DFT results

Calculations on tetragonal CsPb2Cl5 [I4/mcm] with HSE yield a calculated minimum direct band gap of 4.95 eV, a calculated band-gap energy (incl. SOC) of 4.04 eV and a calculated direct gap Eg,dir with spin-orbit coupling included of 4.23 eV. Experiment gives CsPb2Cl5 (I4/mcm) an optical gap of 4.27 eV (tetragonal layered, optical absorption).